Computed values

| compound | space group | system | functional | remark | result | lab value |
|---|---|---|---|---|---|---|
| Mn2ZrTe4 | C2/m | - | r2SCAN+rVV10 | - | shear elastic modulus 25.8 GPa; E 65.3 GPa; Poisson's ratio 0.27; volumetric mass density 6.25 g/cc; B 46.0 GPa; universal anisotropy index (5G_V/G_R + K_V/K_R − 6) 0.25 | - |
| Fe5Si2B | I4/mcm | - | r²SCAN | - | net magnetic moment μ 0.00 μ_B/atom | - |
| HfTiNb6 | Cmmm | - | HSE06 | - | electronic density of states near the Fermi level (within about 0.2 eV) 1.256 states/eV per atom | - |
| NaYSe2 | R-3m | temperature: 300, mass of: Na, mass: 6.9 | Boltzmann equation in r2SCAN, with Na's mass set to 6.9 | - | directionally averaged κ_L at 300 K from the r2SCAN phonon BTE with one element's mass altered 4.47 W/(m·K); maximum directional κ_L at 300 K from the r2SCAN phonon Boltzmann transport equation with one element's mass modified 5.70 W/(m·K); lowest directional κ_L at 300 K (r2SCAN, phonon BTE, mass of one element altered) 1.99 W/(m·K); κ_lat anisotropy ratio (max/min) at 300 K from the r2SCAN phonon BTE with mass substitution on a single element 2.86; direction-averaged κ_L at 300 K without isotope scattering (r2SCAN phonon BTE, modified atomic mass for one element) 4.59 W/(m·K); mean relative phonon linewidth at 300 K (BTE, r2SCAN, one element's mass changed) 2.56 % | - |
| CoGa2O6 | Pnnm | - | r²SCAN | - | volumetric mass density 5.337 g/cc; average nearest-neighbor distance 1.851 angstrom; lattice constant a 4.495 angstrom; lattice parameter b 4.946 angstrom; c 8.240 angstrom; average distance from the Co site to its 6 nearest neighbors 1.833 angstrom | - |
| Cd2LaRh | Cmcm | - | r²SCAN | - | lattice constant a 4.252 angstrom; lattice parameter b 9.828 angstrom; c 8.709 angstrom; volumetric mass density 8.518 g/cc; average nearest-neighbor distance 2.719 angstrom; shortest Rh–neighbor distance in the first coordination shell 2.584 angstrom | - |
| Ba2SrNp3N8 | R3m | - | r2SCAN shifted to the HSE06 gap | - | theoretical blueshift of the absorption onset from the bandgap 0.33 eV; photon energy at which the direct absorption coefficient reaches 10 μm⁻¹ 2.51 eV; α_dir(589 nm) 0.96 per μm; photovoltaic efficiency limit of a 0.5 μm film from direct optical transitions 18.8 % | - |
| BaSr2AsN | P4/mmm | holes | r2SCAN + SOC | The undoped crystal's own electrons and holes change the coefficient by 10 μV/K or more up to 10¹⁹ per cm³ at 300 K, up to 10²⁰ at 600 K and up to 10²⁰ at 900 K, and the second set's often at heavier doping and lower temperature too. Those values, of which some even have their sign reversed, hang on the gap, and on giving electrons and holes the same relaxation time. r2SCAN usually makes a gap too narrow. HSE06 gives these bands a gap of 0.50 eV | (S²σ/τ)_max at T = 300 K subject to abs(S) ≥ 100 μV/K 5.4 ×10¹⁰ W/(m K² s); (S²σ/τ)_max at T = 600 K subject to abs(S) ≥ 100 μV/K 31 ×10¹⁰ W/(m K² s) | - |
| SrGa2Te4 | Cccm | - | r2SCAN+rVV10 | - | average vibrational frequency of the strontium atoms 90 cm⁻¹; average vibrational frequency of the gallium atoms 161 cm⁻¹; average vibrational frequency of the tellurium atoms 100 cm⁻¹ | - |
| BaRh2In2 | C2/m | - | r²SCAN | - | V_zz at the Ba nucleus -10.8 ×10²¹ V/m²; η of the EFG at Ba 0.50; Ba quadrupolar coupling constant C_Q (absolute value) 61.4 MHz; highest Ba NQR frequency 31.9 MHz; V_zz at the Rh nucleus -3.70 ×10²¹ V/m²; η of the EFG at Rh 0.72 | - |
| Ga2Te2Se | Cc | - | r2SCAN+rVV10 and r2SCAN | - | maximum longitudinal piezoelectric modulus e 0.25 C/m2; largest longitudinal piezoelectric charge coefficient 6.1 pC/N; max. shear d coefficient 8.1 pC/N; magnitude of the hydrostatic piezoelectric coefficient d_h 4.0 pC/N; effective g_33 along the optimum direction 68.2 mV m/N; highest thickness coupling coefficient k_t² 1.3 % | - |
| NiAsO3 | P1 | - | HSE06 | - | size of the largest magnetic moment inside any nickel atomic sphere 1.72 Bohr magnetons | - |
| SrCaTi2N4 | P4mm | - | r²SCAN | - | bulk modulus B 137 GPa | - |
| Ce2TaS6 | P2_1/c | - | r²SCAN | - | net magnetic moment μ 0.11 μ_B/atom | - |
| OsP2 (101) with a Ta2B (001) overlayer | - | - | r2SCAN+rVV10 | - | shortest nearest-neighbour distance across the interface 2.57 angstrom; interface dipole potential step ΔV 0.12 eV | - |
| HfNb2Ge2 | P4/mbm | - | r²SCAN | - | Hf-5d N(E_F) per eV per Hf atom 0.31; Nb-4d N(E_F) per eV per Nb atom 0.36; Ge-4s N(E_F) per eV per Ge atom 0.003; Ge-4p N(E_F) per eV per Ge atom 0.043 | - |
| CuMnO2 | C2/m | - | PBEsol | - | bulk modulus B 123 GPa | bulk modulus = 116 GPa (monoclinic distorted delafossite, powder, synchrotron XRD in diamond anvil cell) |
| Hf3Rh2Sn3 | P-62m | - | r²SCAN | - | wavelength of the reflectance dip 510 nm; dip reflectance 49 % | - |
| In3AlNAs3 | Pmm2 | under 2 GPa pressure | r²SCAN | - | lattice constant a 3.915 angstrom; lattice parameter b 4.090 angstrom; c 11.12 angstrom; volumetric mass density 5.689 g/cc; average nearest-neighbor distance 2.391 angstrom; average distance from the N site to its 4 nearest neighbors 2.177 angstrom | - |
| RuIn3 (101) covered by LiAlGe (110) | - | - | r2SCAN+rVV10 with HSE06 band edges | - | valence band step from RuIn3 to LiAlGe 0.40 eV; conduction band step from RuIn3 to LiAlGe 0.16 eV | - |
| CaAl5 | P6/mmm | - | r²SCAN | - | CIE L* 88; CIELAB a* (+ red, − green) -1; colour coordinate b* -2; chroma (C*_ab) 3 | - |
| SrCaMgAsP | Cmc2_1 | - | r2SCAN+rVV10 | - | rate of change of the band gap with pressure -76.9 meV/GPa; theoretical ∂E_g/∂(ln V) 3.51 eV; theoretical direct-gap volume deformation potential a_V 2.67 eV; B 45.7 GPa | - |
| Mo3VS2Se6 | Pm | - | mBEEF | - | electronic density of states near the Fermi level (within about 0.4 eV) 0.278 states/eV per atom | - |
| Zr2Bi | I4/mmm | - | r²SCAN | elastically unstable | single-crystal elastic constant C11 130 GPa; single-crystal elastic constant C12 93.0 GPa; single-crystal elastic constant C13 82.8 GPa; single-crystal elastic constant C33 163 GPa; single-crystal elastic constant C44 -1.1 GPa; single-crystal elastic constant C66 81.2 GPa | - |
| TaAg6Sb | P4/mmm | - | PBEsol | - | lowest zone-centre optic mode frequency (negative when imaginary) 70.33 cm⁻¹ | - |
| CaCuAuSi2 | I-4m2 | - | r²SCAN | - | Ca-3d N(E_F) per eV per Ca atom 0.23; Cu-3d N(E_F) per eV per Cu atom 0.11; Au-5d N(E_F) per eV per Au atom 0.10; Si-3p N(E_F) per eV per Si atom 0.32 | - |
| Hf2Ni9Zn | P4/mmm | - | r2SCAN + SOC | - | magnetization due to electron spin 0.10 T | - |
| NaNd(SO4)2 | P-1 | - | r²SCAN | - | single-crystal elastic constant C44 18.9 GPa; single-crystal elastic constant C55 27.3 GPa; single-crystal elastic constant C66 30.7 GPa; single-crystal elastic constant C14 4.9 GPa; single-crystal elastic constant C15 5.1 GPa; single-crystal elastic constant C16 6.6 GPa | - |
| Ba2RuO6 | P-1 | - | r²SCAN | - | volumetric mass density 5.27 g/cc; decomposition energy (negative if stable) 13 meV/atom; cohesive energy (E_coh) 4.97 eV/atom | - |
| InN (11-20) covered by ZrS2 (0001), coincidence cell 3 | - | - | r2SCAN+rVV10 with HSE06 band edges | - | valence band step from InN to ZrS2 -0.341 eV; conduction band step from InN to ZrS2 0.646 eV | - |
| Sr3Mn2N4 | Pnna | - | r²SCAN | - | net magnetic moment μ 0.00 μ_B/atom | - |
| Pr2(C2O4)(HPO3)2·4H2O | P-1 | - | r²SCAN | The zero-point shift is larger than 1.5 eV, far beyond any that we have tested, so it's doubtful; By 300 K the gap moves by over half of itself, which is too much for a theory of second order | slope of the CB edge energy vs. temperature at T = 300 K in a fixed cell -0.96 meV/K; zero-point shift ΔE_CBM excluding lattice expansion -983 meV; fixed-lattice ΔE_CBM(300 K) -1191 meV | - |